Calculated properties

Compound & Symmetry & Method & Remark & Result & experiment \\
\hline
Sr3BiN & Pm-3m & r2SCAN+rVV10 & - & gap slope with pressure -35.0 meV/GPa; computed gap slope with log volume 1.73 eV; computed least direct gap slope with log volume 1.73 eV; hydrostatic bulk modulus 49.4 GPa & - \\
Sr2YCu2AlO7 & Ima2 & r2SCAN meta-GGA & - & gap slope with pressure 1.1 meV/GPa; computed gap slope with log volume -0.14 eV; computed least direct gap slope with log volume -0.23 eV; log moment slope with log volume 0.20; hydrostatic bulk modulus 123 GPa & - \\
C9H8ClCoN3O3 & Cc & r2SCAN+rVV10 & - & gap slope with pressure -14.7 meV/GPa; computed gap slope with log volume 0.24 eV; computed least direct gap slope with log volume 0.22 eV; log moment slope with log volume -0.04; hydrostatic bulk modulus 16.5 GPa & - \\
Sm2O3 & P-3m1 & r2SCAN meta-GGA & 4f levels left out & gap slope with pressure 12.5 meV/GPa; computed gap slope with log volume -1.73 eV; computed least direct gap slope with log volume -0.15 eV; hydrostatic bulk modulus 138 GPa & Sm2O3 (C2/m): bulk modulus = 153 GPa (powder, pressure-volume equation of state) \\
Cu2MgSi4O12 & P-1 & r2SCAN meta-GGA & - & gap slope with pressure 3.7 meV/GPa; computed gap slope with log volume -0.29 eV; computed least direct gap slope with log volume 0.18 eV; hydrostatic bulk modulus 79.6 GPa & - \\
AlTi4Te8 & F-43m & r2SCAN+rVV10 & - & gap slope with pressure -20.6 meV/GPa; computed gap slope with log volume 1.00 eV; computed least direct gap slope with log volume 1.15 eV; log moment slope with log volume 0.56; hydrostatic bulk modulus 48.6 GPa & - \\
KFe(HPO3)2 & P63mc & r2SCAN+U & - & gap slope with pressure 33.9 meV/GPa; computed gap slope with log volume -1.44 eV; computed least direct gap slope with log volume -1.44 eV; log moment slope with log volume 0.00; hydrostatic bulk modulus 42.4 GPa & - \\
C2H3N3O4SZn & P-1 & r2SCAN+rVV10 & - & gap slope with pressure -32.5 meV/GPa; computed gap slope with log volume 0.84 eV; computed least direct gap slope with log volume 0.88 eV; hydrostatic bulk modulus 25.8 GPa & - \\
MgGa2Te3Se & P1 & r2SCAN+rVV10 & - & gap slope with pressure -70.6 meV/GPa; computed gap slope with log volume 2.35 eV; computed least direct gap slope with log volume -2.75 eV; hydrostatic bulk modulus 33.3 GPa & - \\
Mg10PtBi4 & I4/m & r2SCAN+rVV10 & - & gap slope with pressure 63.6 meV/GPa; computed gap slope with log volume -2.71 eV; computed least direct gap slope with log volume -3.18 eV; hydrostatic bulk modulus 42.6 GPa & - \\
Hf2Pd2AlBi & I-42d & r2SCAN meta-GGA & - & gap slope with pressure 8.2 meV/GPa; computed gap slope with log volume -1.02 eV; computed least direct gap slope with log volume -1.02 eV; hydrostatic bulk modulus 125 GPa & - \\
BaInAsO & Pmc21 & r2SCAN+rVV10 & - & gap slope with pressure 6.3 meV/GPa; computed gap slope with log volume -0.30 eV; computed least direct gap slope with log volume -1.05 eV; hydrostatic bulk modulus 47.1 GPa & - \\
RhAsS & P213 & r2SCAN meta-GGA & - & gap slope with pressure 20.5 meV/GPa; computed gap slope with log volume -3.19 eV; computed least direct gap slope with log volume -1.90 eV; hydrostatic bulk modulus 155 GPa & - \\
Zn4B2S6O25 & P-3 & r2SCAN meta-GGA & - & gap slope with pressure 63.6 meV/GPa; computed gap slope with log volume -4.22 eV; computed least direct gap slope with log volume -4.22 eV; hydrostatic bulk modulus 66.3 GPa & - \\
WOCl3 (tungsten oxytrichloride) & P42/mnm & r2SCAN+U+rVV10 & - & gap slope with pressure -58.0 meV/GPa; computed gap slope with log volume 0.93 eV; computed least direct gap slope with log volume 0.75 eV; log moment slope with log volume 0.08; hydrostatic bulk modulus 16.0 GPa & - \\
K2Mo3O10 (potassium trimolybdate) & C2/c & r2SCAN meta-GGA & - & gap slope with pressure -27.2 meV/GPa; computed gap slope with log volume 0.65 eV; computed least direct gap slope with log volume 0.68 eV; hydrostatic bulk modulus 23.9 GPa & - \\
quadruple perovskite CaCu3Mn4O12 & Im-3 & r2SCAN+U & - & gap slope with pressure 12.0 meV/GPa; computed gap slope with log volume -2.63 eV; computed least direct gap slope with log volume -4.48 eV; log moment slope with log volume 0.93; hydrostatic bulk modulus 220 GPa & - \\
Cs2HgB9Se9 & P-1 & r2SCAN meta-GGA & - & gap slope with pressure 9.4 meV/GPa; computed gap slope with log volume -0.09 eV; computed least direct gap slope with log volume -0.23 eV; hydrostatic bulk modulus 9.5 GPa & - \\
YAuOSe & Cmme & r2SCAN meta-GGA & - & gap slope with pressure -36.0 meV/GPa; computed gap slope with log volume 3.21 eV; computed least direct gap slope with log volume 3.18 eV; hydrostatic bulk modulus 89.2 GPa & - \\
Pb2GeS4 & P21/c & r2SCAN+rVV10 & - & gap slope with pressure -113 meV/GPa; computed gap slope with log volume 2.86 eV; computed least direct gap slope with log volume 2.46 eV; hydrostatic bulk modulus 25.4 GPa & - \\
Cs2Cu2TiS4 & P42/mcm & r2SCAN+rVV10 & - & gap slope with pressure -6.8 meV/GPa; computed gap slope with log volume 0.27 eV; computed least direct gap slope with log volume 1.23 eV; hydrostatic bulk modulus 39.4 GPa & - \\
K3Tl3PtO8 & R-3m & r2SCAN meta-GGA & - & gap slope with pressure 36.2 meV/GPa; computed gap slope with log volume -2.79 eV; computed least direct gap slope with log volume -3.25 eV; hydrostatic bulk modulus 76.9 GPa & - \\
Ba3Sn4P6 & P21/m & r2SCAN+rVV10 & - & gap slope with pressure -42.2 meV/GPa; computed gap slope with log volume 1.75 eV; computed least direct gap slope with log volume 1.75 eV; hydrostatic bulk modulus 41.5 GPa & - \\
Tl3BSe3 & P21/m & r2SCAN+rVV10 & - & gap slope with pressure -209 meV/GPa; computed gap slope with log volume 4.58 eV; computed least direct gap slope with log volume 4.76 eV; hydrostatic bulk modulus 21.9 GPa & - \\
AgBF4 (silver(I) tetrafluoroborate) & Pnma & r2SCAN meta-GGA & - & gap slope with pressure 4.3 meV/GPa; computed gap slope with log volume -0.18 eV; computed least direct gap slope with log volume -0.18 eV; hydrostatic bulk modulus 42.2 GPa & - \\
PtAuF6 & P-1 & r2SCAN meta-GGA & - & gap slope with pressure -1.8 meV/GPa; computed gap slope with log volume 0.06 eV; computed least direct gap slope with log volume -0.25 eV; log moment slope with log volume 0.04; hydrostatic bulk modulus 35.5 GPa & - \\
Sr2MnTe3 & Pnma & r2SCAN+rVV10 & - & gap slope with pressure -70.4 meV/GPa; computed gap slope with log volume 2.54 eV; computed least direct gap slope with log volume 2.54 eV; log moment slope with log volume 0.10; hydrostatic bulk modulus 36.1 GPa & - \\
Sr8CaP6 & R-3 & r2SCAN+rVV10 & - & gap slope with pressure -111 meV/GPa; computed gap slope with log volume 4.30 eV; computed least direct gap slope with log volume 2.48 eV; hydrostatic bulk modulus 38.7 GPa & - \\
Sr2AuF6 & Cmce & r2SCAN meta-GGA & - & gap slope with pressure 3.1 meV/GPa; computed gap slope with log volume -0.21 eV; computed least direct gap slope with log volume -0.27 eV; log moment slope with log volume 0.05; hydrostatic bulk modulus 68.9 GPa & - \\
CsNd2CuSe4 & Cmcm & r2SCAN+rVV10 & 4f levels left out & gap slope with pressure -48.4 meV/GPa; computed gap slope with log volume 2.35 eV; computed least direct gap slope with log volume 1.67 eV; hydrostatic bulk modulus 48.5 GPa & - \\
tetragonal Ba2YCu3O6 & P4/mmm & r2SCAN meta-GGA & - & gap slope with pressure 53.0 meV/GPa; computed gap slope with log volume -5.08 eV; computed least direct gap slope with log volume -6.39 eV; log moment slope with log volume -0.05; hydrostatic bulk modulus 95.8 GPa & bulk modulus = 125 GPa (tetragonal, high-pressure X-ray diffraction) \\
K3Bi2(PO4)3 & C2/c & r2SCAN meta-GGA & - & gap slope with pressure 55.0 meV/GPa; computed gap slope with log volume -2.90 eV; computed least direct gap slope with log volume -2.99 eV; hydrostatic bulk modulus 52.8 GPa & - \\